DFT results

[PET-OMat-S (machine-learned potential)] aluminum antimonide, uniaxial strain ε = +3% along [001]: average volume per atom = 30.6 A^3/atom [experiment: unstrained AlSb (F-43m): volume = 28.86 Å³/atom (diffraction)]